Simulation summary

We ran r²SCAN+rVV10, corrected for spin-orbit coupling on orthorhombic Th₂Se₅ in Pbcn and found that its formation energy is -1.79 eV/atom. We ran r²SCAN+rVV10 on C16H18N2S2 in P21/c and found that its formation energy is -0.01 eV/atom. When orthorhombic dibismuth tritelluride in Pnma is calculated with r²SCAN+D3(BJ), the formation energy is -0.22 eV/atom. When Bi2Te3 (R-3m) is measured, the formation enthalpy is -77.4 kJ/mol (298 K). We ran r²SCAN+rVV10 on triclinic C₁₂H₁₆B₂CaO₆ in P1̄ and found that its formation energy is -0.70 eV/atom. We ran optB88-vdW on monoclinic W₂SnSe₃S₂Te in Cm and found that its formation energy is -0.34 eV/atom. We ran r²SCAN on HfSn2 in I4/mmm and found that its formation energy is -0.13 eV/atom. We ran r²SCAN on Ta2Pt3 in Cmcm and found that its formation energy is -0.69 eV/atom. When trigonal LaCr(AsO₄)₂ in P3̄m1 is calculated with r²SCAN+U, the formation energy is -2.18 eV/atom. When tetragonal KSbTe₂ in P4mm is calculated with PET-OMat-S (machine-learned potential), the formation energy is -0.42 eV/atom. When tetragonal Ta₄Rh₅Sb₅ in I4̄ is calculated with r²SCAN, the formation energy is -0.57 eV/atom. When trigonal Pu₂H₂I₃Br in P3m1 is calculated with r²SCAN+rVV10, the formation energy is -1.30 eV/atom. When monoclinic Y₃AlHf₂N₄ in Cm is calculated with rVV10, the formation energy is -1.26 eV/atom. When rhombohedral LiAg in R3̄m is calculated with BEEF-vdW, the formation energy is -0.15 eV/atom. We ran r²SCAN on orthorhombic CaGaP in Pnma and found that its formation energy is -0.94 eV/atom. We ran r²SCAN+rVV10 on tetragonal Cs₂TlCoICl₅ in I4/mmm and found that its formation energy is -1.47 eV/atom. When 1T-titanium disulphide in P3̄m1 is calculated with SCAN, the formation energy is -1.51 eV/atom. Measurements on it find a formation enthalpy of -407 kJ/mol (powder, thermochemical tables of Kubaschewski et al.).